* ordered GaCl0.5Br2.5 (Pm, #6): PBEsol+D3(BJ) (remark: doubtful) hole mass (harmonic mean over directions) 2.741 m_e
* ordered Mg0.5Zn0.5O (P-6m2, #187), +1% biaxial strain in the (10-10) plane: WC calculated smallest direct gap 1.869 eV [expt.: Mg0.5Zn0.5O (alloy, P63mc): band gap 4.5 eV (film)]
* CaCu5-type LaCu5 (P6/mmm, #191): r2SCAN meta-GGA rms displacement at 298 K (La, c) 0.121 Å, rms displacement at 298 K (La, perpendicular to c) 0.089 Å, rms displacement at 298 K (Cu, c) 0.086 Å, rms displacement at 298 K (Cu, perpendicular to c) 0.099 Å
* Zr3N4 (Cmcm): r2SCAN meta-GGA volume 12.3 Å³/atom [expt.: Zr3N4 (I-43d): volume 10.94 Å³/atom (diffraction)]
* Mn(H2PO4)2·2H2O (P2_1/c, #14): r2SCAN+U+rVV10 electron mass (at 10° from the normal to the bc plane) 0.52 m_e, electron mass (across that direction) 0.50 m_e
* B2 GdAl: r2SCAN meta-GGA volume 24.0 Å³/atom
* ScMg5 (Cmmm, #65): r2SCAN meta-GGA reflectance (450 nm) 67 %, reflectance (550 nm) 71 %, reflectance (633 nm) 70 %, reflectance (650 nm) 70 %
* Au4In3Sn3 (Cm, #8): r2SCAN meta-GGA unscreened plasma energy of free electrons 5.59 eV, least unscreened plasma energy over polarisations 4.35 eV, lowest plasmon 11.95 eV, plasmonic quality −ε1/ε2 at 633 nm 1.0, sunlight absorbed by an opaque piece 23 %, daylight through a 10 nm film 17 %
* Ti4W2C3P3 (C2/c, #15): r2SCAN meta-GGA mean Bader basin volume (Ti) 8.5 Å³, mean Bader basin volume (W) 12.9 Å³, mean Bader basin volume (C) 11.8 Å³, mean Bader basin volume (P) 18.2 Å³
* P42/nmc HfO2(101) on R-3 Ba2BiSbO6(0001): r2SCAN+rVV10 with HSE06 band edges valence offset (film less substrate) -3.35 eV
* C12H30Cl2N2NiO6 (P-1, #2): r2SCAN+rVV10 electron density of states mass 14 m_e, effective density of conduction states at 300 K 1.3e+21 per cm³, distance to the next conduction band of its spin 0.21 eV, distance to the conduction bottom of the other spin 2.00 eV, hole mass 17 m_e, hole density of states mass 7.8 m_e
* Cr6AlGe (Pm-3): MACE-MPA-0 (machine-learned potential) lowest optical phonon at the zone centre (negative if imaginary) 151.5 cm⁻¹
* LiSc(OCN)2(OH)2 (Cm, #8): HSE06 hybrid DFT calculated least direct gap 5.59 eV, density 1.97 g/cm³, energy above competing phases 143 meV/atom
* Zn3(HPO4)(SeO3)2·H2O (P-1), (011) surface, ending in ZnHSe over O, from the bulk band edges: HSE06 hybrid DFT surface electron affinity 1.60 eV
* In2(CN2)3 (R-3c): r2SCAN meta-GGA rms displacement at 298 K (In, c) 0.072 Å, rms displacement at 298 K (In, perpendicular to c) 0.091 Å, rms displacement at 298 K (C, c) 0.079 Å, rms displacement at 298 K (C, perpendicular to c) 0.101 Å, rms displacement at 298 K (N, c) 0.084 Å, rms displacement at 298 K (N, perpendicular to c) 0.120 Å
* FeCo2Al3 (P4/mmm, #123): r2SCAN meta-GGA mean Bader basin volume (Fe) 17.3 Å³, mean Bader basin volume (Co) 18.1 Å³, mean Bader basin volume (Al) 5.7 Å³
* TiGeWO6 (P1): r2SCANh formation energy -2.38 eV/atom
* Ba3Bi2O7 (I4/mmm, #139), +2% biaxial strain in the (001) plane: r2SCAN meta-GGA calculated band gap 0.00 eV
* CuMgInTe3 (Cm, #8): r2SCAN+rVV10 gap slope with pressure 82.7 meV/GPa, calculated gap slope with log volume -3.84 eV, calculated least direct gap slope with log volume -3.84 eV, hydrostatic bulk modulus 46.4 GPa
* a-Zr23Si8.7Hf1.7O66.7: r2SCAN+rVV10 (remark: a learned potential made the glass) harmonic heat capacity (500 K) 0.582 J/(g K), harmonic heat capacity (600 K) 0.606 J/(g K)
* PbZrO3 (Imma, #74), neutral antisite lead on the zirconium sublattice (Pb(Zr)), 30-atom cell, from the pure elements: HSE06 hybrid DFT formation energy 8.57 eV
* CrW2TeO12 (P1, #1): HSE06 hybrid DFT calculated band gap with spin-orbit coupling 3.07 eV
* EuZrS3 (Pnma, #62), at 600 K: r2SCAN meta-GGA frequency below which heat is carried in 100 nm grains (50%) 65 cm-1, frequency below which heat is carried in 100 nm grains (90%) 196 cm-1
* ZrTiNSe (R3m, #160): DFT-LDA formation energy -1.83 eV/atom
* Sc4MgIr2 (R-3m, #166): r2SCAN meta-GGA shear modulus 21.3 GPa, Young's modulus 59.9 GPa, Poisson ratio 0.41, density 7.07 g/cm³, hydrostatic bulk modulus 107 GPa, universal anisotropy index 1.6
* Sr4Cu3Mn2O4S4 (Ibam, #72): r2SCAN meta-GGA magnetic moment 0.00 μB/atom
* Pb8S4Se3Te (P-1), neutral Te-on-Pb antisite (site 1 of 4), 32-atom cell, from the pure elements: BEEF-vdW (remark: doubtful: it includes the strain energy of another functional's geometry) formation energy 2.15 eV
* D022 VAl3 (I4/mmm, #139): DFT-LDA density of states within about 0.2 eV of the Fermi level 0.242 states/eV per atom, mean Fermi velocity 2.059 10⁵ m/s
* Rb3Pm3ZrS8 (R-3m): r2SCAN+rVV10 hole mass (in the ab plane) 0.64 m_e, hole mass (along c) 9.2 m_e
* Rb2HfBr4I2 (C2/m, #12): r2SCAN meta-GGA volume 38.2 Å³/atom
* Tl2MnCl4 (P21/m): r2SCAN+U+rVV10 largest spin moment within a sphere 4.28 μB
* amorphous Zn38Sn33In29 oxide: r2SCAN+rVV10 (remark: a learned potential made the glass; this method failed its lab check; its conductivities tend to be low) Allen-Feldman thermal conductivity (600 K) 0.905 W/(m K)